- Ba3Au4 (space group No. 71): r²SCAN real part of the dielectric constant at a wavelength of 633 nm -3.2, imaginary part of the dielectric function at 633 nm 10
- Fr2NbIBr5 (space group No. 107): r2SCAN+rVV10 effective density of states for holes at T = 300 K 3.3e+19 cm^-3, energy offset ΔE to the next same-spin valence band 1.74 eV, energy separation between the spin-up and spin-down valence-band maxima 1.34 eV
- BaMn2As2 (space group No. 139): SCAN formation enthalpy -0.93 eV/atom
- Ag2FeSnS4 (space group No. 42), substitutional Ge on the Sn site, 1 in 4: HSE06 calculated largest energy gap near the Fermi level 1.484 eV, calculated HOMO-LUMO gap 1.484 eV, total magnetic moment per cell 0.000 Bohr magnetons, maximum atom-resolved spin moment 3.401 Bohr magnetons
- non-crystalline Ge30Se52Te13S5: r2SCAN with HSE06's shift (remark: a learned potential made the glass) index of refraction at 1550 nm 2.617
- Li3VO4·6H2O (space group No. 146), electron transport: r2SCAN with spin–orbit coupling (remark: The electrons are so heavy that they may hop rather than move in bands, which the calculation assumes) thermopower S with 1e+18 carriers/cm³ at 600 K -825 μV/K, thermopower S with 1e+19 carriers/cm³ at 600 K -626 μV/K, thermopower S with 1e+20 carriers/cm³ at 600 K -427 μV/K, thermopower S with 1e+21 carriers/cm³ at 600 K -225 μV/K
- La3InO6 (space group No. 36), substitutional Fe on the In site, 1 in 4: PBEsol total magnetic moment per cell 5 Bohr magnetons, maximum atom-resolved spin moment 3.565 Bohr magnetons
- Ti2AgZn3 (space group P4/mmm): r²SCAN incompressibility 112 GPa
- ordered Sr0.5Ca0.5ClF (space group No. 129): r²SCAN principal EFG component V_zz at the Sr site 0.82 ×10²¹ V/m², (V_xx − V_yy)/V_zz at the Sr site 0.00, absolute value of the nuclear quadrupole coupling constant of strontium 6.07 MHz, highest NQR transition frequency for Sr 1.01 MHz, principal EFG component V_zz at the Ca site 0.43 ×10²¹ V/m², (V_xx − V_yy)/V_zz at the Ca site 0.00
- antifluorite Mg2Si: vdW-DF3-opt2 incompressibility 55 GPa [measured: bulk modulus 55 GPa]
- Zr4Co3Ga16 (space group No. 123): r²SCAN product of resistivity and electron mean free path along the least favourable axis 39.6 ×10⁻¹⁶ Ω m²
- MgMnSnF6 (space group P312): r2SCAN+U shifted to the HSE06 gap long-wavelength limit of the optical refractive index n_∞ 1.61, high-frequency dielectric constant 2.59, index of refraction at 589 nm 1.64, Δn (long-wavelength limit) 0.003, birefringence at 589 nm 0.003, reciprocal dispersive power 32
- non-crystalline Si0.5La0.31Zr0.19O0.942N0.602: r2SCAN+rVV10 (remark: a learned potential made the glass; this method failed its lab check; its conductivities tend to be low) κ_AF(100 K) 0.343 W/m·K, κ_AF(150 K) 0.473 W/m·K, κ_AF(200 K) 0.568 W/m·K, κ_AF(250 K) 0.636 W/m·K, κ_AF(400 K) 0.754 W/m·K, κ_AF(500 K) 0.794 W/m·K
- Ni2Si (space group No. 189): PBEsol+DMFT largest persistent d-electron local moment in the paramagnet 0.047 Bohr magnetons, maximum instantaneous local moment of a d shell 0.976 Bohr magnetons, quasi-particle mass in units of the bare band mass 1.237
- Y3Ir2Zn (space group No. 123): r²SCAN density of states at the Fermi level with spin-orbit coupling 0.52 per eV per atom, atomization energy per atom with SOC 5.13 eV/atom
- Ge2PoO6 (space group No. 162): r²SCAN formation enthalpy -1.58 eV/atom
- BaPdGe (space group No. 198): r²SCAN barium 5p occupation number per atom 6.0, normalized first moment of the occupied Ba 5p projected density of states about E_F -13.77 eV, palladium 4d occupation number per atom 9.4, normalized first moment of the occupied Pd 4d projected density of states about E_F -3.29 eV, germanium 4s occupation number per atom 1.6, normalized first moment of the occupied Ge 4s projected density of states about E_F -8.37 eV
- ordered NaSn1.5Ge0.5As2 (space group No. 160): r2SCAN+rVV10 magnetic moment 0.00 μB per atom
- C3H5N9O4 (space group No. 11): r2SCAN+rVV10 hole effective mass m_h* at 11° to the [101] axis 2.9 m_e, effective mass of holes in the b direction 3.5 m_e, hole effective mass m_h* at 6° to the [10−1] axis 18 m_e
- In5GaAs2Sb4 (space group No. 6): PET-OMAD-S (machine-learned potential) volume 25.0 A^3/atom
- CaEu(OH)2I2 (space group No. 8): r²SCAN magnetic moment at the Eu site 6.73 Bohr magnetons
- L12 TiPd3 (space group No. 221): PBEsol (remark: without LO-TO splitting) ω_max(Γ) 219 1/cm
- Pb2HfZr5O14 (space group Pm): SevenNet-l3i5+D3(BJ) (machine-learned potential) formation enthalpy -2.97 eV/atom
- Sc2ZrCo (space group Cmcm): r²SCAN (remark: metallic, and in good metals electrons carry most of the heat) B/G 2.58, longitudinal wave velocity 4.90 km s⁻¹, shear sound velocity 2.48 km s⁻¹, average speed of sound 2.78 km s⁻¹, Θ_D 304 K, κ_L,min 0.74 W/m·K